r²SCAN+U shifted to the HSE06 gap predicts that CaMn2(PO4)2 in C2/c has an onset of direct absorption at 1 per μm of 5.93 eV, a theoretical onset above band gap of 1.05 eV, an onset of direct absorption at 10 per μm of 7.33 eV, a direct absorption at 589 nm of 0.00 per μm and an efficiency of an ideal solar cell 0.5 μm thick by direct absorption of 0.0 %.
r²SCAN gives CoNi2Al3 in P4/mmm a mean spins with what they induce (Co) of 0.91 μB.
r²SCAN+U predicts that Ba2YCoO5 in P21/c has an elastic constant (C46) of 1.3 GPa.
r²SCAN predicts that Au substituting for Ir (site 2 of 3) in WIr2Rh in Amm2 (1 in 16) has a lattice constant a of 4.395 Å, a lattice constant b of 5.505 Å, a lattice constant c of 9.521 Å, a mean distance from the doped site to its 12 nearest neighbours of 2.765 Å and a change in volume per atom of 0.613 %.
r²SCAN+rVV10 gives CuI3 in P-1 a net moment of 0.0 μB/atom.
r²SCAN+rVV10 gives Ga2Po5 in I4/m a mean electron mass of 0.15 m_e.
r²SCAN predicts that Sc4Pd3Ga in R-3m has a mean Bader basin volume (Sc) of 11.2 Å³, a mean Bader basin volume (Pd) of 25.6 Å³ and a mean Bader basin volume (Ga) of 23.6 Å³.
r²SCAN gives lead tellurite in P41 a mean electron mass of 0.87 m_e.
r²SCAN+rVV10 predicts that La5Ge2C2 in Pbam has a volume of 25 Å³/atom. As measured, it has a volume of 27.27 Å³/atom (diffraction).
r²SCAN predicts that Sr3RhTi2O9 in P4/mmm has a states at the Fermi level per eV per atom of its element (Sr 4d) of 0.019, a states at the Fermi level per eV per atom of its element (Rh 4d) of 1.10, a states at the Fermi level per eV per atom of its element (Ti 3d) of 0.003 and a states at the Fermi level per eV per atom of its element (O 2p) of 0.092.
r²SCAN gives Ni3Ir in P63/mmc an interband ε2 (0.5 eV) of 83, an interband ε2 (0.75 eV) of 56, an interband ε2 (1 eV) of 48, an interband ε2 (1.25 eV) of 47, an interband ε2 (1.5 eV) of 45 and an interband ε2 (2 eV) of 28.
B3LYP predicts that Mg2BN2Br in C2/c (at 8 gigapascals) has a theoretical smallest direct gap of 5.805 eV.
r²SCAN predicts that MnFeRu4Ga2 in P4/mmm (remark: metallic, and in good metals electrons carry most of the heat) has a bulk over shear modulus of 1.85, a longitudinal sound speed of 6.22 km/s, a transverse sound speed of 3.49 km/s, a mean sound speed of 3.88 km/s, a Debye temperature of 489 K and a minimum lattice thermal conductivity of 1.3 W/(m K).
HSE12s gives wurtzite magnesium telluride ((0001)-plane biaxial strain: +1.5%) a theoretical smallest direct gap of 3.155 eV, an energy relative to the unstrained cell of 3.042 meV/atom and a mean in-plane stress, positive in tension of 0.969 GPa. Measurements on unstrained MgTe (β, wurtzite, P63mc) find a band gap of 3.49 eV (direct).
PET-MAD-S 1.6 (machine-learned potential) gives Cd2HgZnSe4 in P-4m2 a bulk modulus of 50 GPa.
r²SCAN predicts that NbFe3 in P63/mmc has a resistivity times mean free path along worst axis of 19.8 ×10⁻¹⁶ Ω m² and a spin polarisation of current of 14 %.
r²SCAN gives Y2FeIrAl4 in Amm2 a states at the Fermi level per eV per atom of its element (Y 4d) of 0.75, a states at the Fermi level per eV per atom of its element (Fe 3d) of 0.91, a states at the Fermi level per eV per atom of its element (Ir 5d) of 0.43 and a states at the Fermi level per eV per atom of its element (Al 3p) of 0.37.
HSE06+D3 gives ScBr2I in C2/m a volume of 35 Å³/atom.
r²SCAN predicts that Pd5Au in Cmmm has a log moment slope with log volume of 3.90 and a hydrostatic bulk modulus of 176 GPa.
HSE06 predicts that Cs4IrO4 in C2/m has a theoretical band gap of 2.3 eV.
r²SCAN+U gives Ca2Fe2O7 in Imma (remark: without LO-TO splitting) a top optical phonon of 649 cm-1.
HSE06 gives argyrodite-type Ag8TiS6 a theoretical band gap of 1.5 eV.
r²SCAN gives the (110) face of Dy2Rh6B in Fm-3m a surface energy of 2.2 J/m2.
r²SCAN predicts that Y2Mn2Ni15 in R-3m has an electrons per atom (filled shells, Y 4d) of 2.3, a band centre from the Fermi level (filled shells, Y 4d) of -2.82 eV, an electrons per atom (filled shells, Mn 3d) of 5.6, a band centre from the Fermi level (filled shells, Mn 3d) of -2.91 eV, an electrons per atom (filled shells, Ni 3d) of 8.8 and a band centre from the Fermi level (filled shells, Ni 3d) of -2.12 eV.